Simulation summary

HSE06 run on MgHg4S5 (space group P3m1) finished: theoretical band-gap energy = 0.74 eV
HSE06 run on WMo2SSe5 (space group Cm) finished: theoretical band-gap energy = 1.45 eV
HSE06 run on Rb2CuHCl6 (space group I4/mmm) finished: theoretical band-gap energy = 1.81 eV
HSE06 run on cubic perovskite strontium manganese trioxide finished: theoretical band-gap energy = 1.93 eV [expt.: SrMnO3 (4H hexagonal perovskite, P63/mmc): band gap 2.5 eV (film, UV-Vis transmission)]
LDA run on SnSi4Ge3C2 (space group Imm2) finished: theoretical band-gap energy = 0.00 eV
r²SCAN run on LaNiAg2 (space group Cmcm) finished: theoretical band-gap energy = 0.00 eV
r²SCAN, corrected for spin-orbit coupling run on ottemannite ditin trisulfide (space group Pnma) finished: theoretical band-gap energy = 1.03 eV [expt.: band gap 1.1 eV (single crystal, 300 K, indirect, XPS and IPES)]
rev-vdW-DF2 run on Sn3HfS3Se5 (space group P3m1), -2% (0001) biaxial strain (remark: doubtful: two programs disagree under rev-vdW-DF2) finished: theoretical band-gap energy = 0.32 eV
HSE06 run on K5RhO4F2 (space group Amm2) finished: theoretical band-gap energy = 2.58 eV
HSE06 run on Mg3CdS4 (space group Cmmm) finished: theoretical band-gap energy = 2.68 eV
WC run on Ta2AgPt5 (space group P4/mmm) finished: theoretical band-gap energy = 0.00 eV
HSE06 run on 2H-MoTe2 (space group P63/mmc) finished: theoretical band-gap energy = 1.17 eV [expt.: band gap 1.0 eV (2H)]
r²SCAN run on GaZr6N3 (space group P21/m) finished: theoretical band-gap energy = 0.00 eV
HSE06 run on PtSe (space group P42/m) finished: theoretical band-gap energy = 0.96 eV
HSE06 run on RbTlF4 (space group Pbcm) finished: theoretical band-gap energy = 4.54 eV
HSE06 run on AgSc7B24O48 (space group P1) finished: theoretical band-gap energy = 1.50 eV
HSE06 run on MgGa2Te4 (space group I-4) finished: theoretical band-gap energy = 2.18 eV
HSE06 run on wadeite-type Rb2HfSi3O9 finished: theoretical band-gap energy = 6.65 eV
HSE06 run on NiSbF5 (space group P-1) finished: theoretical band-gap energy = 5.36 eV
HSE06 run on Gd4O4(BO3)Cl (space group P21/c) finished: theoretical band-gap energy = 6.14 eV
r²SCAN+rVV10 run on Ba2MgZnAs4 (space group I-4m2) finished: theoretical band-gap energy = 0.00 eV
r²SCAN-L run on A15 Ta3Sn, uniaxial strain ε = -0.5% along [111] finished: theoretical band-gap energy = 0.00 eV [expt.: unstrained Ta3Sn (A15, Pm-3n): band gap 0 eV (a metal, no gap)]
r²SCAN run on Cu2W4O13 (space group Cc) finished: theoretical band-gap energy = 0.36 eV
LDA run on Sc3Pt2 (space group P-3m1) finished: theoretical band-gap energy = 0.00 eV